r²SCAN+U predicts that Ca1 Ni2 O4 (C2/c, #15) has a nearest-neighbour Ni–O distance of 1.84 Å and a nearest-neighbour Ca–O distance of 2.19 Å. Experiment gives ScCo2 (Fd-3m) a formation enthalpy of -97.5 kJ/mol (by direct synthesis calorimetry). r2SCAN meta-GGA gives cubic Laves phase ScCo<sub>2</sub> a ΔE<sub>f</sub> of -0.28 eV/atom. r2SCAN meta-GGA gives N2 Sc1 V1 (P6<sub>3</sub>/mmc, #194) a theoretical smallest valence-to-conduction band separation at the same k-point of 0.05 eV. AM05 gives Mg2NiCd (Fm-3m) (on the lattice of Mg2NiCu) a theoretical E<sub>gap</sub> of 0.00 eV. r²SCAN+rVV10 with HSE06 band edges gives F on the Se site in ordered CdTe<sub>0.25</sub>Se<sub>0.75</sub> (Pmm2, #25) (Wyckoff 1d, x = 0.5, y = 0.5, z = 0.28, most favourable chemical potentials for this defect) a formation energy at the VBM for charge state +1 of 0.21 eV, a formation energy at the VBM for charge state 0 of 1.48 eV and a formation energy at the VBM for charge state -1 of 2.88 eV. r²SCAN+rVV10 with HSE06 band edges predicts that fcc Au (100) on a trigonal La<sub>2</sub>O<sub>3</sub> (01-11) substrate, lattice match 3 (remark: this method failed a lab check: a barrier's change between two metals on one substrate) has an n-type SBH of 3.01 eV and a p-type SBH of 2.26 eV. r²SCAN+rVV10 gives the tetragonal SnO (001)/eulytite-type Bi<sub>4</sub>Ge<sub>3</sub>O<sub>12</sub> (100) interface a work of interfacial separation of 0.52 J/m^2, a shortest film–substrate distance of 2.04 Å and an interfacial dipole energy of -0.98 eV. r2SCAN meta-GGA gives Ba1 Gd2 O5 Pd1 (P4/mbm, #127) a frequency-pressure slope of the highest phonon mode of 5.8 cm-1/GPa, a mode Grüneisen parameter γ(ω<sub>max</sub>) of 1.18, a minimum mode Grüneisen parameter for frequencies at or above 50 cm-1 of 0.63 and a bulk modulus (K) of 141 GPa. r2SCAN meta-GGA gives Ni6 Sb1 Sn1 (P4/mmm, #123) an elastic stiffness constant C<sub>11</sub> of 282 GPa, an elastic stiffness constant C<sub>12</sub> of 141 GPa, an elastic stiffness constant C<sub>13</sub> of 141 GPa, an elastic stiffness constant C<sub>33</sub> of 281 GPa, an elastic stiffness constant C<sub>44</sub> of 96.0 GPa and an elastic stiffness constant C<sub>66</sub> of 96.4 GPa. r²SCAN+U gives Fe1 Gd3 O6 (Cmc2<sub>1</sub>, #36) (calculated at 600 K) a frequency at which the normalised accumulated lattice thermal conductivity for 100 nm crystallites reaches 50% of 55 cm-1 and a frequency at which the normalised accumulated lattice thermal conductivity for 100 nm crystallites reaches 90% of 190 cm-1. r²SCAN0 gives Ga3 O14 Sb1 Si2 Sr3 (P321, #150) a strong-absorption edge at α = 10 × 10⁴ cm⁻¹ of 7.335 eV, a 589 nm reflectivity of 6.217 %, a refractive index at 589 nm of 1.664, an imaginary part of the refractive index at 589 nm of 0.000, a refractive index at 193 nm of 1.859 and an imaginary part of the refractive index at 193 nm of 0.000. r²SCAN+rVV10 predicts that BiTiAsO5 (P-1) has a formation energy relative to the convex hull of 73 meV/atom, a cohesive energy of the solid of 5.16 eV/atom, a mass per unit volume of 6.14 g/cm^3 and an energy of formation including the spin-orbit interaction of -2.011 eV/atom. r²SCAN with HSE06 band edges gives interstitial O in Ba3SiO5 (I4/mcm) (in the growth that favours it most) (remark: further charges may be stable) a formation energy at the VBM for charge state 0 of 1.22 eV, a formation energy at the VBM for charge state -1 of 4.61 eV and a formation energy at the VBM for charge state -2 of 6.59 eV. r2SCAN meta-GGA gives Cr8 Mn1 Se16 Zn3 (R3m, #160) a spontaneous magnetization of 0.57 T. HSE06 + spin-orbit coupling gives holes in Zr2N2S (P63/mmc) a 300 K Seebeck coefficient when doped to 1e+18 carriers per cubic centimeter of 394 μV K⁻¹, a 300 K Seebeck coefficient when doped to 1e+19 carriers per cubic centimeter of 204 μV K⁻¹ and a 300 K Seebeck coefficient when doped to 1e+20 carriers per cubic centimeter of 64 μV K⁻¹. r2SCAN meta-GGA gives Cu3 Zr1 (Pmmn, #59) a mean atomic volume of 14.2 Å3/atom. r²SCAN+rVV10 predicts that Ag(001) on LiF(001) (rock salt structure) (remark: this method failed a lab check: a work of adhesion's change between two substrates) has a work of separation (WoS) of 0.37 J/m^2, a work of adhesion W<sub>ad</sub> (at most 2γ_metal) of 0.37 J/m^2 and a contact angle of 136 degrees. r2SCAN meta-GGA gives CaSn (Cmcm) an interband ε<sub>2</sub> at 0.5 eV of 7.2, an interband ε<sub>2</sub> at 0.75 eV of 10, an interband ε<sub>2</sub> at 1 eV of 6.6, an interband ε<sub>2</sub> at 1.25 eV of 4.6, an interband ε<sub>2</sub> at 1.5 eV of 12 and an interband ε<sub>2</sub> at 2 eV of 21. DFT (PBEsol) predicts that Al2 Mg1 Se4 (I-42m, #121) ((001) plane strained biaxially by +1.5%) has a theoretical direct gap E<sub>g</sub>,dir of 2.004 eV. r²SCAN+rVV10 predicts that the tetragonal PdSe (001)/PbFCl-type CaHBr (001) interface has a work of interfacial separation of 0.36 J/m^2, a shortest film–substrate distance of 2.68 Å and an interfacial dipole energy of 0.60 eV. r²SCAN+rVV10 with HSE06 band edges gives antisite Sb on the As sublattice in As1 Sb1 Se3 (Pnma, #62) (under the most favorable growth conditions for the defect) (remark: further charges may be stable) a midgap formation energy of 0.11 eV. r²SCAN, against HSE06's band edges predicts that interstitial Cu in moganite (SiO2) (C2/c) has a donor ionization energy of 1.74 eV, an acceptor ionisation energy (E<sub>A</sub> − E<sub>V</sub>) of 6.04 eV and a distance of the deepest charge transition level from the closer band edge of 1.74 eV. Experiment gives Cr1 Cs2 O4 (Pnma) a volume of 20.71 Å³/atom (diffraction). vdW-DF-cx predicts that Cr1 Cs2 O4 (Pnma, #62) has a mean atomic volume of 20.9 Å3/atom. r2SCAN meta-GGA predicts that Cr3 Mo2 W1 (Cmmm, #65) has a density of states at the Fermi level of 0.46 per eV per atom.